Calculated properties

Experimentally, MoSeS (Janus 2H-type monolayer, P3m1) has a highest zone-centre phonon of 441 cm⁻¹ (monolayer, 298 K, Raman). MoSeS (space group P-3m1) was studied in r2SCAN+rVV10 (remark: without LO-TO splitting), where its highest phonon wavenumber at q = 0 (without LO–TO splitting) equals 446 cm^-1.
ordered In0.75Al0.25As (space group P-43m, #215) was studied in HSE06 with spin–orbit coupling, where its intrinsic σ/τ at 600 K equals 0.00045 ×10¹⁸ per Ω m s and its intrinsic σ/τ at 900 K equals 0.017 ×10¹⁸ per Ω m s.
Pd3As2Se4 (space group C2/c) was studied in HSE06, where its computed energy band gap equals 1.1 eV.
NaBiZr2O6 (space group Imm2, #44) was studied in PBEsol, where its volume equals 13 Å³ per atom.
The point defect Co_{i} in Sn3GeO5 (space group P21, #4) was studied in r2SCAN, against HSE06's band edges, where its donor ionization energy equals 1.23 eV, its defect acceptor level above the valence band edge equals 1.09 eV and its deepest defect level measured from the nearest band edge equals 1.09 eV.
Zr2Co3Ni (space group R-3m, #166) was studied in r2SCAN with spin–orbit coupling, where its orbital moment of Co for c-axis magnetisation equals 0.061 μB, its orbital moment of Ni for c-axis magnetisation equals 0.008 μB and its orbital contribution to the Co magnetic moment with spins oriented along the a axis equals 0.071 μB.
Within r2SCAN with HSE06 band edges, the point defect Cl_{O} in rhombohedral lithium niobate (space group R3c, #161) (remark: further charges may be stable) is found to have a N_unpaired (q = +1) of 0.00 and a N_unpaired (q = 0) of 1.
Sc2TeS2 (space group Immm) was studied in r2SCAN+rVV10, where its shear modulus μ equals 34.2 GPa, its Young's modulus of elasticity equals 85.3 GPa, its ν equals 0.25, its density ρ equals 3.77 g/cm3, its incompressibility K equals 54.4 GPa and its universal elastic anisotropy (AU) equals 0.89.
Within r2SCAN, Sr2Pd3GaSn4 (space group P-4m2) is found to have a density ρ of 7.33 g/cm3.
Within vdW-DF-cx, BaSrAs (space group R-3m, #166) is found to have a sliding barrier ΔE_slide of 0.64 meV Å⁻² and a barrier height for layer gliding (at the higher-barrier gap where there are two) of 1.44 meV Å⁻².
Within r2SCAN+rVV10, Fm-3m Au(111) on Pnnm RuP2(001) is found to have a shortest distance across the interface of 2.41 Å and an interface dipole of 0.186 eV.
Within HSE06, InGeI3 (110) (space group Cmcm, #63) (8.3 Å film) is found to have a conduction band minimum below the vacuum level of 3.4 eV.
Within r2SCAN+rVV10, La7SiBi2N2 (space group I4/mmm, #139) is found to have a real dielectric function ε1(633 nm) of 6.1 and an imaginary relative permittivity (2nk) at 633 nm of 9.9.
Within r2SCAN+rVV10, Cs2CdSnSe4 (space group I-42m, #121) is found to have a hull distance of 0.0 meV atom⁻¹, an energy of cohesion of 3.17 eV atom⁻¹, a density ρ of 5.15 g/cm3 and a formation energy with SOC of -1.021 eV atom⁻¹.
SrCaAgGa (space group Amm2, #38) was studied in r2SCAN, where its real dielectric function ε1(633 nm) equals -8.9 and its imaginary relative permittivity (2nk) at 633 nm equals 9.0.
Within HISS, ordered CoGa0.75Al0.25 (110) (space group P4/mmm, #123) (10.0 Å film) is found to have a mean density of states in a window of roughly ±0.2 eV centred on EF of 0.302 states/eV per atom.
Within PBEsol, In4N3P (space group Pm, #6) is found to have a formation energy per atom of 0.0 eV atom⁻¹.
The (101) surface of Li5Ni2Fe5O12 (space group C2) was studied in r2SCAN+U, where its surface IP equals 4.9 eV.
Within r2SCAN with spin–orbit coupling, MnNiRhGe (space group I-4m2, #119) is found to have an orbital moment of Ni for c-axis magnetisation of 0.029 μB and an orbital contribution to the Ni magnetic moment with spins oriented along the a axis of 0.017 μB.
Within HSE06 with spin–orbit coupling, conduction electrons in SrHfTeO6 (space group P-31c, #163) is found to have a thermopower at 300 K for a doping level of 1e+18 cm⁻³ of -446 μV K⁻¹, a thermopower at 300 K for a doping level of 1e+19 cm⁻³ of -254 μV K⁻¹, a thermopower at 300 K for a doping level of 1e+20 cm⁻³ of -98 μV K⁻¹ and a thermopower at 300 K for a doping level of 1e+21 cm⁻³ of -31 μV K⁻¹.
Within r2SCAN, TaCo9Al2 (space group P4/mmm, #123) is found to have a volume of 12 Å³ per atom.
Within r2SCAN, the (001) surface of Li2TaO3 (space group Immm) (ending in Li over O) is found to have a vacuum work function of 2.3 eV.
LiMg3Zn (space group Cmcm, #63) was studied in r2SCAN, where its electronic density of states at the Fermi level N(EF) equals 0.23 per eV per atom.
Within r2SCAN+rVV10, NiS2F2 (space group P-1) (remark: has imaginary modes; without LO-TO splitting) is found to have a highest phonon wavenumber at q = 0 (without LO–TO splitting) of 676 cm^-1.